Calculated properties

We ran hybrid DFT (HSE06) on Nb5Rh [P2/m] and found that its average volume per atom is 17.0 Å³ per atom. We ran hybrid DFT (HSE06) on MgAu2SiSe4 [I-42m] and found that its average volume per atom is 24.7 Å³ per atom. We ran DFT (PBEsol) on cinnabar CdTe [P3121] (+2.4% (10-10) biaxial strain) and found that its average volume per atom is 31.0 Å³ per atom. Experiment gives unstrained CdTe (F-43m) a volume of 34.01 Å³/atom (diffraction). When Ba6ZrS8 [Fm-3m] is calculated with hybrid DFT (HSE06), the average volume per atom is 32.9 Å³ per atom. When Ho2Cr2C3 [C2/m] is calculated with DFT (r2SCAN), the average volume per atom is 13.2 Å³ per atom. When ordered Hf0.5Zr0.5Ag4 [C2/m] is calculated with DFT (PBEsol), the average volume per atom is 17.4 Å³ per atom. We ran DFT (r2SCAN) on Sc8Ru2Ga [Imm2] and found that its average volume per atom is 20.6 Å³ per atom. When TaVN2 [Pmm2] is calculated with HISS+SOC, the average volume per atom is 9.5 Å³ per atom. We ran r2SCAN+rVV10 on YZrSb [I4/mmm] and found that its average volume per atom is 25.1 Å³ per atom. We ran DFT (r2SCAN) on ordered KVBr2.5Cl0.5 [Amm2] (remark: not the ground state) and found that its average volume per atom is 29.5 Å³ per atom. When AlSb [P42/mnm] is calculated with DFT (r2SCAN), the average volume per atom is 31.0 Å³ per atom. As measured, AlSb (F-43m) has a volume of 28.86 Å³/atom (diffraction). We ran DFT (r2SCAN) on MgTaAs2 [P63/mmc] and found that its average volume per atom is 18.9 Å³ per atom. We ran hybrid DFT (HSE06) on ordered ZrPtSn0.25Ge0.25Si0.5 [Pm] (-2.4% [001] uniaxial strain) and found that its average volume per atom is 19.4 Å³ per atom. We ran DFT (r2SCAN) on LiReO3 [R3c] and found that its average volume per atom is 10.0 Å³ per atom. We ran DFT (PBEsol) on ordered InGa0.5Al0.5O3 [P-6m2] and found that its average volume per atom is 11.3 Å³ per atom. When BaSrMnTe3 [Cmcm] is calculated with r2SCAN+rVV10, the average volume per atom is 35.6 Å³ per atom. When ZnN6 [C2] is calculated with DFT (r2SCAN), the average volume per atom is 13.9 Å³ per atom. When Li2BiSbO6 [P2221] is calculated with DFT (r2SCAN), the average volume per atom is 11.5 Å³ per atom. We ran DFT (r2SCAN) on Au6GaSb2 [C2/m] and found that its average volume per atom is 21.9 Å³ per atom. We ran r2SCAN+rVV10 on CsPbPuI6 [P312] and found that its average volume per atom is 50.7 Å³ per atom. We ran MACE-MPA-0 (machine-learned potential) on perovskite LaTiO3 [Pnma] and found that its average volume per atom is 12.5 Å³ per atom. Measurements on it find a volume of 12.52 Å³/atom (diffraction). When CeAuCd [P-62m] is calculated with DFT (r2SCAN), the average volume per atom is 24.6 Å³ per atom. Measurements on it find a volume of 24.18 Å³/atom (diffraction). When ZrNi2P2 [I4/mmm] (+1% (100) biaxial strain) is calculated with r2SCAN+rVV10, the average volume per atom is 13.0 Å³ per atom. We ran DFT (r2SCAN) on NaVCl2F4 [C2/m] and found that its average volume per atom is 20.8 Å³ per atom. When ordered GeSe0.25Te0.75 [Pm] (-0.8% [100] uniaxial strain) is calculated with r2SCAN+rVV10, the average volume per atom is 26.3 Å³ per atom. We ran DFT (r2SCAN) on Y2CrO5 [Pnma] and found that its average volume per atom is 13.1 Å³ per atom. We ran DFT (LDA) on ordered Si0.25Ge0.75 [R3m] (+3% (0001) biaxial strain) and found that its average volume per atom is 22.9 Å³ per atom. When BaCo(SO4)2 [P-1] is calculated with r2SCAN+U, the average volume per atom is 13.9 Å³ per atom. We ran DFT (r2SCAN) on calcium titanate-type MgAl2O4 and found that its average volume per atom is 8.5 Å³ per atom. Measurements on MgAl2O4 (Fd-3m) find a volume of 9.45 Å³/atom (diffraction). When MgZrIrAl [F-43m] is calculated with DFT (LDA), the average volume per atom is 15.9 Å³ per atom. When V2Rh3Ir3 [P-6m2] is calculated with DFT (r2SCAN), the average volume per atom is 13.6 Å³ per atom. When RbLiMoO4 [P31c] is calculated with DFT (r2SCAN), the average volume per atom is 17.9 Å³ per atom.